{"compound": "CsYSe4", "space_group": "P4/nbm, no. 125", "method": "DFT-HSE06", "calculated least direct gap [eV]": 1.97, "calculated band gap with spin-orbit coupling [eV]": 1.27}
{"compound": "Bi2ZnB2O7", "space_group": "Pba2", "system": "on the r2SCAN structure", "method": "GLLB-SC", "calculated least direct gap [eV]": 4.91}
{"compound": "TiS3 (titanium trisulfide)", "space_group": "P21/m, no. 11", "method": "DFT-HSE06", "calculated least direct gap [eV]": 1.10, "experimental value": "band gap 1.0 eV"}
{"compound": "SrHAsO4·H2O", "space_group": "Pbca", "method": "DFT-HSE06", "calculated least direct gap [eV]": 6.17, "calculated band gap with spin-orbit coupling [eV]": 6.16}